Q: What does r2SCAN + spin-orbit coupling give for monoclinic HgZn$_2$Te$_3$ (space group Cc, #9)?
A: The valence split off energy is 0.83 eV, the valence spin splitting is 0.00 meV, the conduction spin splitting is 0.00 meV and the conduction spin splitting coefficient α is 0.07 eV Å.

Task: estimate the r2SCAN+rVV10 result for orthorhombic SrCuPuSe$_3$ (space group Cmcm, #63).
Answer: electron density of states mass 6.2 m_e, effective density of conduction states at 300 K 3.9e+20 per cm³, distance to the next conduction band of its spin 0.00 eV, distance to the conduction bottom of the other spin 0.70 eV, hole mass 0.95 m_e and hole density of states mass 0.78 m_e

Task: estimate the r2SCAN+rVV10 result for triclinic AgMn(IO$_3$)$_4$ (space group P$\bar{1}$, #2).
Answer: energy above hull 6 meV/atom, cohesive energy 3.19 eV/atom, density 5.54 g/cm³ and formation energy with spin-orbit coupling -0.586 eV/atom

Task: estimate the r2SCAN+rVV10 result for tetragonal Cs$_2$HfBr$_5$I (space group I4mm, #107).
Answer: formation energy -2.06 eV per atom

Task: estimate the HSE06 hybrid DFT result for an O vacancy in triclinic K$_4$SnO$_4$ (space group P$\bar{1}$, #2) (Wyckoff 2i, at 0.03 0.8 0.88 in direct coordinates) (remark: further charges may be stable).
Answer: transition level above valence band (+2/0) 2.31 eV and transition level below conduction band (+2/0) 1.70 eV

Task: estimate the r2SCAN+rVV10 shifted to the HSE06 gap result for trigonal Y$_3$SBr$_7$ (space group P3m1, #156).
Answer: onset of direct absorption at 1 per μm 4.56 eV, calculated onset above band gap 0.26 eV, onset of direct absorption at 10 per μm 4.83 eV, direct absorption at 589 nm 0.00 per μm and efficiency of an ideal solar cell 0.5 μm thick by direct absorption 0.0 %

Q: What does GW (G0W0@r2SCAN) give for orthorhombic Cd$_3$S$_2$Se (space group Cmc2$_1$, #36)?
A: The calculated smallest direct gap is 2.009 eV.

Task: estimate the r2SCAN meta-GGA result for orthorhombic Co$_2$HfGe (space group Pnma, #62).
Answer: net magnetic moment 0.00 μB per atom

Q: What does DFT (PBEsol) give for orthorhombic CN (space group Pnnm, #58) (+0.5% [010] uniaxial strain) (remark: without LO-TO splitting)?
A: The highest zone-center phonon frequency is 1329 cm⁻¹.
In the lab, unstrained CN (Pbca) shows a highest zone-centre phonon of 2340 cm⁻¹ (20 K, Raman spectroscopy).

Q: What does r2SCAN+rVV10 with HSE06 band edges give for cubic TaN(100) on rhombohedral B(01$\bar{1}$2) (remark: this method failed a lab check: a barrier's change between two metals on one substrate)?
A: The electron barrier is 1.55 eV and the hole barrier is 0.50 eV.

Task: estimate the r2SCAN+rVV10 result for rhombohedral Cs$_3$Tl$_3$GeBr$_8$ (space group R$\bar{3}$m, #166).
Answer: mean electron effective mass 0.64 electron masses

Task: estimate the r2SCAN meta-GGA result for Mg2HfIn3 (space group Cmmm).
Answer: quadrupole coupling size (Hf) 510 MHz and highest NQR line (Hf) 109 MHz

Task: estimate the HSE06 hybrid DFT result for monoclinic ZnVF$_5$ (space group P2$_1$/c, #14).
Answer: calculated band gap 3.61 eV

Q: What does r2SCAN meta-GGA give for Mn2CuAl3 (space group C2/m)?
A: The bulk modulus is 107 GPa.

Task: estimate the HSEsol result for MgAl2GeN4 (space group Cmmm).
Answer: volume 8.6 Å³ per atom

Task: estimate the r2SCAN meta-GGA result for Ag2Ga2Sn (space group C2/m).
Answer: permittivity at 633 nm (ε1) -19 and permittivity at 633 nm (ε2) 33

Q: What does HSE06 hybrid DFT give for V2InN (space group R-3m)?
A: The calculated band gap is 0.00 eV.

Task: estimate the DFT (PBEsol) result for orthorhombic La$_4$Sc$_4$Ge$_4$CN (space group Cmmm, #65).
Answer: volume 21.9 Å³ per atom

Q: What does r2SCAN+rVV10 give for monoclinic ordered SnS$_{0.8}$Te$_{0.2}$ (space group C2/m, #12)?
A: The calculated band gap is 0.00 eV.

Task: estimate the r2SCAN meta-GGA result for rhombohedral Hf$_2$InP (space group R$\bar{3}$m, #166).
Answer: interband ε2 (0.5 eV) 36, interband ε2 (0.75 eV) 40, interband ε2 (1 eV) 34, interband ε2 (1.25 eV) 30, interband ε2 (1.5 eV) 32 and interband ε2 (2 eV) 20

Q: What does r2SCAN meta-GGA give for monoclinic Ca$_5$Ga$_2$Ge$_5$ (space group C2/m, #12)?
A: The reflectance (450 nm) is 49 %, the reflectance (550 nm) is 52 %, the reflectance (633 nm) is 53 % and the reflectance (650 nm) is 52 %.

Q: What does r2SCAN+rVV10 give for orthorhombic Na$_2$AuBi(100) (space group Cmcm, #63) (terminated by Na over AuBi, from the bulk band edges)?
A: The surface electron affinity is 1.95 eV.

Q: What does HSE06 hybrid DFT give for triclinic Ca$_2$B$_8$O$_{15}$ (space group P$\bar{1}$, #2)?
A: The calculated band gap is 3.37 eV.

Task: estimate the DFT (PBEsol) result for cubic Ir$_2$ZnAl (space group Fm$\bar{3}$m, #225).
Answer: volume 13.3 Å³ per atom

Q: What does HSE06 hybrid DFT give for pucherite (BiVO$_4$)?
A: The calculated least direct gap is 3.73 eV.

Q: What does r2SCAN meta-GGA give for monoclinic YWO$_4$Cl (space group C2/m, #12)?
A: The energy above hull is 0.0 meV/atom, the cohesive energy is 6.37 eV/atom, the density is 5.07 g/cm³ and the formation energy with spin-orbit coupling is -2.832 eV/atom.

Q: What does r2SCAN+rVV10 give for tetragonal VTe (space group P4/nmm, #129)?
A: The rms displacement along one axis at 298 K (V) is 0.100 Å and the rms displacement along one axis at 298 K (Te) is 0.106 Å.

Q: What does r2SCAN+rVV10 give for rhombohedral Mg$_2$CdBr$_6$·12H$_2$O (space group R$\bar{3}$, #148)?
A: The bulk over shear modulus is 3.18, the longitudinal sound speed is 2.74 km/s, the transverse sound speed is 1.29 km/s, the mean sound speed is 1.45 km/s, the Debye temperature is 189 K and the minimum lattice thermal conductivity is 0.57 W/(m K).

Task: estimate the r2SCAN+rVV10 result for triclinic C$_{14}$H$_{16}$N$_2$O$_8$Zn (space group P$\bar{1}$, #2).
Answer: bulk modulus 29 GPa

Q: What does r2SCAN + spin-orbit coupling give for n-type conduction in orthorhombic BaZnF$_4$ (space group Cmc2$_1$, #36)?
A: The Seebeck coefficient at 300 K (doping 1e+18 per cm³) is -412 μV/K, the Seebeck coefficient at 300 K (doping 1e+19 per cm³) is -220 μV/K and the Seebeck coefficient at 300 K (doping 1e+20 per cm³) is -72 μV/K.

Task: estimate the DFT (PBEsol) result for tetragonal Ti$_2$PtPd (space group P4/mmm, #123).
Answer: lowest optical phonon at the zone centre (negative if imaginary) 86.56 cm⁻¹, resistivity from phonons at 300 K (in the basal plane) 19.62 μΩ cm, resistivity from phonons at 300 K (along c) 14.43 μΩ cm, electron-phonon coupling constant λ 0.498 and electrons' mean free path at 300 K 4.174 nm

Q: What does HSE06+D3 give for C8H4N2Se2 (space group P21/c) (at 1.5 GPa)?
A: The lowest optical phonon at the zone centre (negative if imaginary) is 36.47 cm⁻¹.